DFT results

crystal, space group, functional, bulk modulus B [GPa], lab value
Sr3Al5, P6_3/mmc, DFT (r2SCAN), 43, -
MgCo2Si, P4/mmm, DFT (r2SCAN), 142, -
BaRhTaO6, P312, DFT (r2SCAN), 95, -
CaNiSi2, Cmcm, DFT (PBEsol), 103, -
HgCdSeTe, I2_12_12_1, DFT (r2SCAN), 45, -
HfAu4In, C2/m, DFT (r2SCAN), 132, -
Ti2VO5, Cmcm, r2SCAN+U, 191, -
GaV4S8, F-43m, DFT (r2SCAN), 82, "bulk modulus = 116.3 GPa (single crystal, 295 K, single-crystal synchrotron X-ray diffraction in a diamond anvil cell)"